First-principles data

Calculations on PbF2 [Fm-3m] with r²SCANh yield a ΔHf of -2.56 eV per atom. When it is measured, the formation enthalpy is -675.99 kJ/mol, or -2.3354 eV/atom (β, 298.15 K). With DFT-PBEsol, we obtain for a Ge-on-B substitution in AlBLi2S4 [I-4, #82] (1/8 substitution) a net spin magnetic moment per cell of 1 μ_B and a max. atomic spin moment ms of 0.195 μ_B. With DFT-PBEsol, we obtain for SeTa3 [Pm-3n, #223] an electronic density of states near the Fermi level (within about 0.4 eV) of 0.513 states/eV per atom. With r²SCAN with HSE06 band edges, we obtain for a Bi vacancy in BiO2 [C2/c, #15] (4e site (0, 0.23, 0.25), in equilibrium with the decomposition products of the host) (remark: further charges may be stable) a ΔHf (EF = E_VBM + Eg/2) of 3.96 eV. Calculations on holes in the valence band of O6Pb3Ti [Cmc21, #36] with r²SCAN + spin-orbit coupling (remark: The undoped crystal's own electrons and holes change the coefficient by 10 μV/K or more up to 10¹⁸ per cm³ at 900 K, and the second set's often at heavier doping and lower temperature too. Those values hang on the gap, and on giving electrons and holes the same relaxation time. r2SCAN usually makes a gap too narrow. HSE06 gives these bands a gap of 1.93 eV) yield a Seebeck coefficient α for a doping density of 1e+18/cm³ at 900 K of 721 μV K⁻¹, a Seebeck coefficient α for a doping density of 1e+19/cm³ at 900 K of 542 μV K⁻¹, a Seebeck coefficient α for a doping density of 1e+20/cm³ at 900 K of 344 μV K⁻¹ and a Seebeck coefficient α for a doping density of 1e+21/cm³ at 900 K of 147 μV K⁻¹. Calculations on Co2S3 [R-3, #148] with DFT-r2SCAN yield a mean-field ordering temperature of 140 K. With r²SCAN+rVV10, we obtain for CaBiBS4 [C2/m] a calculated electronic band gap of 2.06 eV. With r²SCAN+rVV10 with HSE06 band edges, we obtain for a Li-on-Mg substitution in MgSb2Sr2 [Cmc21, #36] (under the most favorable growth conditions for the defect) a ΔHf (EF = E_VBM + Eg/2) of 0.23 eV. Calculations on Ir2NiZn5 [I4/mmm, #139] with DFT-r2SCAN yield a (ρλ)_max (worst transport axis) of 22.5 ×10⁻¹⁶ Ω m² and a spin polarisation of the current of 8 %. Calculations on YScCu4 [C2/m] with DFT-r2SCAN yield a V/N of 16.2 Å^3/atom. Calculations on AgAuBaTe2 [Cmme, #67] with r²SCAN+rVV10 yield an Ag 4d PDOS per atom integrated over occupied states of 9.9, an occupied Ag 4d band centre relative to the VBM of -4.08 eV, a Ba 5p PDOS per atom integrated over occupied states of 6.0, an occupied Ba 5p band centre relative to the VBM of -13.86 eV, an Au 5d PDOS per atom integrated over occupied states of 9.8 and an occupied Au 5d band centre relative to the VBM of -3.74 eV. With DFT-r2SCAN, we obtain for Ag2In3Y2 [C2/m, #12] an Y 4d PDOS per atom integrated over occupied states of 2.0, a band center ε_4d − EF of occupied Y states of -1.82 eV, an Ag 4d PDOS per atom integrated over occupied states of 9.7, a band center ε_4d − EF of occupied Ag states of -5.41 eV, an In 5s PDOS per atom integrated over occupied states of 1.1 and a band center ε_5s − EF of occupied In states of -6.07 eV. Calculations on AgCs3Te [P63/m, #176] with SevenNet-0 (machine-learned potential) yield a V/N of 50.4 Å^3/atom. Calculations on 2H-BaNiO3 with DFT-r2SCAN (remark: without LO-TO splitting) yield a maximum zone-center phonon frequency (no LO-TO splitting) of 648 cm^-1. Calculations on Co0.55Zr0.13Fe0.08B0.24 glass with DFT-r2SCAN (remark: a learned potential made the glass) yield a density of 7.776 g/cm³ and a formation energy relative to the pure elements of -0.128 eV per atom. With r²SCAN+rVV10, we obtain for a MgF2(110)/HgF2(100) junction, coincidence cell 2 a W_sep of 1.19 J m-2, a minimum atom–atom distance between film and substrate of 1.97 Å and an interfacial dipole shift of 0.746 eV. Calculations on MnS2 [P63mc, #186] with r²SCAN+rVV10 yield a V/N of 18.3 Å^3/atom. When MnS2 (Pa-3) is measured, the volume is 18.76 Å³/atom (diffraction). With DFT-r2SCAN, we obtain for Au2InTi [Fm-3m, #225] an unscreened Drude plasma energy of 3.98 eV, an energy of the lowest-lying plasmon of 11.21 eV, a solar absorptance of an opaque sample of 45 %, a VLT (10 nm film) of 19 % and an average interband ε₂ between 800 and 2500 nm of 27. With r²SCAN+rVV10, we obtain for a hexagonal La(0001)/GaAs(110) junction (remark: this method failed a lab check: work of separation) a W_sep of 2.15 J m-2. Calculations on FrKPo2 [P-6m2, #187] with r²SCAN+rVV10 yield a mh (∥ ab) of 4.1 m_0 and an effective mass of holes in the c direction of 0.75 m_0. With DFT-r2SCAN, we obtain for Ag6GaSb [P4/mmm, #123] a G-modulus of 23.0 GPa, a Young's modulus of elasticity of 63.8 GPa, a Poisson coefficient of 0.38, a density of 9.59 g/cm³, an incompressibility K of 92.3 GPa and a universal elastic anisotropy index of 0.37. Calculations on Rh2Si3Zr3 [Cmcm, #63] with DFT-r2SCAN yield an ε″ (interband, 0.5 eV) of 45, an ε″ (interband, 0.75 eV) of 24, an ε″ (interband, 1 eV) of 21, an ε″ (interband, 1.25 eV) of 20, an ε″ (interband, 1.5 eV) of 23 and an ε″ (interband, 2 eV) of 18. Calculations on an excess electron self-trapped as a small polaron in PtSbTm [F-43m, #216] with DFT-r2SCAN (remark: no self-trapped carrier was found) yield a polaron binding energy of 0.00 eV. With r²SCAN+rVV10, we obtain for amorphous TeO2–WO3–ZrO2 (70.1 mol% TeO2, 24.9 mol% WO3, 5 mol% ZrO2) (remark: a learned potential made the glass; this method failed its lab check; its conductivities tend to be low) an Allen–Feldman (AF) thermal conductivity at T = 300 K of 0.537 W/mK and a thermal diffusivity α at 300 K of 0.256 mm²/s. Calculations on hexagonal H3LaO3 [P63/m, #176] with DFT-HSE06 yield a calculated minimum vertical gap between the valence and conduction bands of 5.41 eV and a bandgap calculated with spin–orbit coupling (SOC) of 5.40 eV. Calculations on Ba3O9OsY2 [P-3m1, #164] with DFT-r2SCAN yield a local magnetic moment on Os of 0.90 μ_B. Calculations on a random substitutional alloy of InxSb1−xP (x = 0.873) [F-43m, #216] with r²SCAN+rVV10 yield a mean first-shell distance R for In–P pairs of 2.56 Å and a mean first-shell distance R for Sb–P pairs of 2.66 Å. With DFT-r2SCAN, we obtain for CdCuGaS3 [Cm, #8] ((001) in-plane biaxial strain of +3%, no out-of-plane cell relaxation) (remark: without LO-TO splitting) a maximum zone-center phonon frequency (no LO-TO splitting) of 350 cm^-1. Calculations on the (101) facet of B6V5 [Cmmm, #65] with DFT-r2SCAN yield a surface energy of 3.36 J m-2. With r²SCAN+rVV10, we obtain for Mn2PS6 [P-31m, #162] (absolute temperature 600 K) a cutoff frequency for 50% of the phonon heat transport of 100 cm^-1 and a cutoff frequency for 90% of the phonon heat transport of 209 cm^-1. With DFT-r2SCAN, we obtain for O3PtSr2 [Immm, #71] a mean Bader effective charge QB of Sr of 1.57 e, a mean Bader effective charge QB of Pt of 0.71 e and a mean Bader effective charge QB of O of -1.28 e. With r²SCAN+rVV10 with HSE06 band edges, we obtain for Pm-3m K3OI(100) on F-43m BP(100) a VBO (K3OI − BP) of 0.353 eV and a CBO (K3OI − BP) of 0.758 eV.